1. gallium vanadate in Pc: r2SCAN meta-GGA average volume per atom 18.9 Å^3/atom
2. SrO2 in Pnma, +1.5% biaxial strain in the (010) plane, other dimensions held: HSE06+BSE ground-state direct-exciton binding energy 2.764 eV
3. LuMn2O6 in P-31m: SevenNet-0 (machine-learned potential) modulus of rigidity (Hill average) 63.51 GPa, polycrystalline Young's modulus (Hill) 166.3 GPa, C11 254.2 GPa, C12 114.7 GPa, C13 103.9 GPa, C33 177.4 GPa
4. SbSiTe3 in R-3: r2SCAN meta-GGA single-axis r.m.s. amplitude of vibration of Si at 0 K 5.2 pm, single-axis r.m.s. amplitude of vibration of Si at 300 K 11.9 pm, single-axis r.m.s. amplitude of vibration of Sb at 0 K 4.4 pm, single-axis r.m.s. amplitude of vibration of Sb at 300 K 13.3 pm, single-axis r.m.s. amplitude of vibration of Te at 0 K 4.3 pm, single-axis r.m.s. amplitude of vibration of Te at 300 K 12.6 pm
5. double perovskite MgLaNaTeO6, O monovacancy, Wyckoff position 2e (0.81, 0.25, 0.99), at the chemical potential limit most favorable to the defect: r2SCAN with HSE06 band edges (remark: further charges may be stable; By its imaginary polar vibration the perfect crystal would distort at 0 K, and these numbers are for the undistorted form) E_form at the VBM (q = +2) -3.32 eV, E_form at the VBM (q = +1) -0.52 eV, E_form at the VBM (q = 0) 2.14 eV
6. BeZnI4 in I222: r2SCAN+rVV10 energy above hull (E_hull) 26 meV atom⁻¹, cohesive energy per atom 2.53 eV atom⁻¹, calculated density 4.47 g/cm3, SOC-corrected formation energy -0.617 eV atom⁻¹
7. oxygen in R-3m, at p = 1.5 GPa: r2SCAN+D3(BJ) largest atomic spin magnetic moment 0.833 Bohr magnetons, median energy of optical excitations 15.14 eV
8. SnGeOF2 in C2/m: r2SCAN+rVV10 and r2SCAN wavenumber of the most intense Raman band 227 cm-1, area percentage of the strongest Raman peak 42, Raman efficiency dS/dΩ of the most intense line 540 ×10⁻⁹ per cm per sr, Raman scattering efficiency dS/dΩ summed over all modes 1300 ×10⁻⁹ per cm per sr, average electronic dielectric constant 3.99
9. TmZn in Pm-3m: rVV10 isotropic shear modulus 33.5 GPa, Young's modulus (isotropic average) 85.9 GPa, isotropic Poisson's ratio 0.284, C11 94.4 GPa, C12 52.3 GPa, C13 52.3 GPa; vs expt.: shear modulus = 38.1 GPa (single crystal, 300 K, Hill average of measured single-crystal elastic constants), Young's modulus = 97 GPa (single crystal, 300 K, Hill average of measured single-crystal elastic constants), Poisson's ratio = 0.27 (single crystal, 300 K, Hill average of measured single-crystal elastic constants), C11 = 103.03 GPa (300 K), C12 = 55.23 GPa (300 K)
10. AuTa3O8 in Ibam: r2SCAN meta-GGA incompressibility 244 GPa
11. AgInSiSe4 in I-4, (001) surface, ending in half a plane of In over 2 Se: r2SCAN+rVV10 avg. surface energy γs 0.74 J/m2, ESS − EV (filled surface states) 0.68 eV, bulk CBM minus lowest unoccupied surface-state energy 0.46 eV, mean surface stress (fxx + fyy)/2 (tension positive) 0.0 N/m
12. NaHgSO4F in C2/c: r2SCAN meta-GGA effective mass of electrons 0.69 m_e
13. NpNiRa2O6 in Fm-3m: r2SCAN+U E_form -2.88 eV atom⁻¹
14. Ta2CrBa3O9 in C2/m: r2SCAN+U 11 component of the elastic stiffness tensor in Voigt notation 223 GPa, 12 component of the elastic stiffness tensor in Voigt notation 89.8 GPa, 13 component of the elastic stiffness tensor in Voigt notation 81.3 GPa, 22 component of the elastic stiffness tensor in Voigt notation 291 GPa, 23 component of the elastic stiffness tensor in Voigt notation 92.5 GPa, 33 component of the elastic stiffness tensor in Voigt notation 269 GPa
15. Zn2SiTe4 in I-42m, T = 300 K: r2SCAN+rVV10 frequency below which phonons contribute 50% of κL 32 cm-1, frequency below which phonons contribute 90% of κL 66 cm-1
16. VTe3 in Cmcm, at 2 GPa: DFT-LDA electronic density of states near the Fermi level (within about 0.2 eV) 0.496 states/eV per atom
17. MgSrBaCl6 in P-31c: HSE06 hybrid DFT calculated bandgap energy 6.72 eV
18. Mg5Li3GeSb3 in R3m: r2SCAN shifted to the HSE06 gap calculated energy difference ΔE (absorption onset minus band gap) 0.57 eV, photon energy at which the direct absorption coefficient reaches 10 μm⁻¹ 2.31 eV, direct absorption coefficient at 589 nm 5.1 per μm, photovoltaic efficiency limit of a 0.5 μm film from direct optical transitions 16.9 %
19. Pt3Pd5Mn in P31m, double counting: fixed, bands: r2scan, kelvin: 600: r2SCAN+DMFT at 600 K with a fixed double counting spectral weight on magnetic ions normalised to the total at the poorer edge of the DMFT energy gap, assigned 0 if there is no gap or a broad band sets it 0.00 %, mean persistent Mn moment (DMFT) 4.10 Bohr magnetons
20. HgCuAgSiS4 in I-4, Ag-on-Hg antisite: r2SCAN with HSE06 band edges (-/0) defect level above the top of the valence band 0.10 eV, (-/0) defect level below the bottom of the conduction band 1.36 eV
21. CaLaFeO4 in I4mm: r2SCAN+U Ca-site Vzz -3.72 ×10²¹ V/m², electric field gradient asymmetry η at the calcium nucleus 0.00, abs(CQ) for Ca 3.67 MHz, position of the highest-frequency peak in the calcium NQR spectrum 0.786 MHz, La-site Vzz -14.9 ×10²¹ V/m², electric field gradient asymmetry η at the lanthanum nucleus 0.00
22. PtNa2C6N6 in P-31m, ε_biax = +1% in the (0001) plane: HSE06+BSE spectral position of the lowest-energy bright exciton 5.418 eV, n_BSE(589 nm) 1.696; vs expt.: unstrained PtNa2C6N6 (phase not stated): refractive index = 1.549 (single crystal, least principal value)
23. CdLiNaO2 in C2/m, ε_biax = +2.25% in the (001) plane: r2SCAN meta-GGA min. optical phonon freq. at Γ (imag. as negative) 49.86 cm-1
24. ZnPtRhMn in F-43m: HSE06 hybrid DFT C44 106.4 GPa, largest atomic spin magnetic moment 4.287 Bohr magnetons, polycrystalline Poisson's ratio ν (Hill average) 0.298, polycrystalline longitudinal sound velocity 4.792 km s⁻¹, transverse wave speed cT in a polycrystalline solid 2.570 km s⁻¹, Debye characteristic temperature from elastic data 352.1 K